Cs3PoF8 (I-42m); DFT-r2SCAN; energy above the convex hull: 0.0 meV per atom; cohesive energy (E<sub>coh</sub>): 3.54 eV per atom; N(E<sub>F</sub>): 0.04 per eV per atom; bare Sommerfeld coefficient: 1.1 mJ/(mol K²); theoretical density: 5.10 g/cm³; energy of formation including the spin-orbit interaction: -2.528 eV per atom
Y<sub>3</sub>FeAl<sub>3</sub>Si<sub>2</sub> (P-62m); PBEsol+DMFT at 600 K with a fixed double counting; minimum of the magnetic-ion character at the VBM and at the CBM (DMFT, 0 if gapless or if the gap is set by a wide band): 0.00 %; electronic heat capacity coefficient by DMFT: 14.4 mJ/(mol K²)
BaSrSn<sub>2</sub>Bi (Imm2); r2SCAN+rVV10; energy above the convex hull: 95 meV per atom; cohesive energy (E<sub>coh</sub>): 3.48 eV per atom; N(E<sub>F</sub>): 0.37 per eV per atom; bare Sommerfeld coefficient: 4.30 mJ/(mol K²); theoretical density: 6.10 g/cm³; energy of formation including the spin-orbit interaction: -0.756 eV per atom
amorphous W65Si29Al6; DFT-r2SCAN (remark: a learned potential made the glass; some cells are partly ordered); N(E<sub>F</sub>): 0.51 per eV per atom; Sommerfeld parameter γ without mass enhancement: 1.4 ×10⁻⁴ k_B/K per atom
HfGa<sub>3</sub> (Pm-3m); DFT-r2SCAN; energy above the convex hull: 43 meV per atom; cohesive energy (E<sub>coh</sub>): 4.09 eV per atom; N(E<sub>F</sub>): 0.33 per eV per atom; bare Sommerfeld coefficient: 3.12 mJ/(mol K²); theoretical density: 9.58 g/cm³; energy of formation including the spin-orbit interaction: -0.367 eV per atom [measured: HfGa3 (I4/mmm): formation enthalpy = -169.6 kJ/mol (298 K, direct synthesis calorimetry)]
Bi<sub>2</sub>SbSe<sub>4</sub> (C2/m); r2SCAN+rVV10; energy above the convex hull: 129 meV per atom; cohesive energy (E<sub>coh</sub>): 2.92 eV per atom; N(E<sub>F</sub>): 0.28 per eV per atom; bare Sommerfeld coefficient: 4.62 mJ/(mol K²); theoretical density: 6.75 g/cm³; energy of formation including the spin-orbit interaction: -0.197 eV per atom
Tl<sub>2</sub>O (R-3m); r2SCAN+rVV10; phonon entropy at 50 K: 32.1 J/(mol K); phonon entropy at 100 K: 66.3 J/(mol K); phonon entropy at 200 K: 110.7 J/(mol K); phonon entropy at 298 K: 138.9 J/(mol K); phonon entropy at 600 K: 189.9 J/(mol K); phonon entropy at 1000 K: 228.0 J/(mol K) [measured: standard entropy = 30 cal/(mol K) (single crystal, 298 K)]
Ba<sub>2</sub>PdIr<sub>3</sub>O<sub>12</sub> (R-3m); DFT-r2SCAN; energy above the convex hull: 35 meV per atom; cohesive energy (E<sub>coh</sub>): 4.85 eV per atom; N(E<sub>F</sub>): 0.29 per eV per atom; bare Sommerfeld coefficient: 12.2 mJ/(mol K²); theoretical density: 7.79 g/cm³; energy of formation including the spin-orbit interaction: -1.335 eV per atom
CaLa2Al9 (R-3m); DFT-r2SCAN; energy above the convex hull: 66 meV per atom; cohesive energy (E<sub>coh</sub>): 3.87 eV per atom; N(E<sub>F</sub>): 0.51 per eV per atom; bare Sommerfeld coefficient: 14.5 mJ/(mol K²); theoretical density: 3.69 g/cm³
Y<sub>3</sub>CoTe(010) slab (P2<sub>1</sub>/m), 5.8 Å thin film; PBEsol+DMFT; γ<sub>el</sub>: 17.640 mJ/(mol K²)
Ta4CoP (I422); PBEsol+DMFT; γ<sub>el</sub>: 5.550 mJ/(mol K²)
Ni<sub>3</sub>P glass; DFT-r2SCAN (remark: a learned potential made the glass); S<sub>vib</sub> at T = 300 K: 3.43 k_B per atom; ZPE: 41.0 meV per atom